Calculated properties

Crystal & Symmetry & System & Method & Remark & Result \\
\hline
RaRhCuH6 & #140 & - & r²SCAN & - & calculated minimum direct energy gap 1.89 eV \\
BiScTe3 & #160 & - & r2SCAN+rVV10 & - & Pugh ratio (K/G) 1.54; compressional wave velocity 2.99 km s⁻¹; S-wave velocity VS 1.76 km s⁻¹; average elastic wave velocity vm 1.95 km s⁻¹; Debye temperature (ΘD) 183 K; glass limit of κ_lat 0.36 W/mK \\
Ag4Ga2Al3 & P3m1 & - & r²SCAN & - & first-neighbor distance r(Ag–Ga) 2.66 angstrom; first-neighbor distance r(Ag–Al) 2.75 angstrom; first-neighbor distance r(Ga–Al) 2.80 angstrom \\
half-Heusler ScPtBi & - & - & r2SCAN with spin–orbit coupling & The undoped crystal's own electrons and holes change the coefficient by 10 μV/K or more up to 10¹⁹ per cm³ at 300 K, up to 10²⁰ at 600 K and up to 10²⁰ at 900 K, and the second set's often at heavier doping and lower temperature too. Those values, of which some even have their sign reversed, hang on the gap, and on giving electrons and holes the same relaxation time. HSE06 gives these bands no gap & thermopower of the undoped material at 300 K assuming DOS-proportional scattering -30 μV K⁻¹; thermopower of the undoped material at 600 K assuming DOS-proportional scattering -15 μV K⁻¹; thermopower of the undoped material at 900 K assuming DOS-proportional scattering -3 μV K⁻¹ \\
SbS2 & C2/m & - & r2SCAN+rVV10 & - & elastic stiffness constant C44 15.4 GPa; elastic stiffness constant C55 15.4 GPa; elastic stiffness constant C66 33.9 GPa; elastic stiffness constant C15 -5.4 GPa; elastic stiffness constant C25 -0.1 GPa; elastic stiffness constant C35 -5.3 GPa \\
70.9Ta2O5–29.1HfO2 glass (mol%) & - & - & r2SCAN+rVV10 & a learned potential made the glass & density ρ 7.886 g/cm³; Young's modulus E 102.904 GPa; average cation coordination number 5.810; average bond length 1.991 angstrom; energy of formation from the elements -3.127 eV/atom \\
C7H11N3O3 & #2 & - & r2SCAN+rVV10 & - & average QTAIM charge of C 0.33 e; average QTAIM charge of H 0.13 e; average QTAIM charge of O -0.76 e; average QTAIM charge of N -0.49 e \\
MgAl11 & #191 & - & r²SCAN & - & unscreened Drude plasma energy 9.83 eV; minimum principal-axis bare plasma energy ħω_p,min 9.37 eV; first (lowest) plasmon energy 15.41 eV; plasmonic quality factor −ε1/ε2 at 633 nm 2.9; αs (opaque sample) 8 %; visible light transmittance of a 10 nm film 9 % \\
Cs3PdBr5 & #127 & - & r2SCAN+rVV10 shifted to the HSE06 gap & - & refractive index n (λ → ∞) 1.81; electronic dielectric constant 3.27; index of refraction n for 589 nm light 1.87; birefringence Δn at long wavelengths 0.076; birefringence at 589 nm 0.094; Abbe number 14 \\
CaAgP3O9 & #2 & - & r²SCAN & - & rigidity modulus 27.0 GPa; elastic modulus 71.3 GPa; Poisson's coefficient ν 0.32; density ρ 3.59 g/cm³; bulk modulus (K) 62.1 GPa; A^U 1.3 \\
ZrCu2Si2 & I4/mmm & pH: 7 & a Pourbaix diagram (r2SCAN, with tabulated energies of ions and oxides) & - & energy above the Pourbaix hull at pH = 7 and E = 0 V 2.33 eV/atom; fraction of atoms, not counting oxygen and hydrogen, that pass into solution or the gas phase at pH 7 and a potential of 0 V 20 %; PBR based on oxygen-containing solid products (pH 7, 0 V) 0.9 \\
KTlMgF4 & I4mm & - & r2SCAN with spin–orbit coupling & - & spin-splitting energy ΔE (VB) 2 meV; CB spin splitting 1 meV; CB spin-splitting coefficient α 0.10 eV Å \\